In the gas phase, Po has an ionization energy of 812 kJ/mol as a free atom. The element U has an ionization energy of 598 kJ/mol. Cl has an ionization energy of 1251 kJ/mol. In the gas phase, Rb has an ionization energy of 403 kJ/mol as a free atom.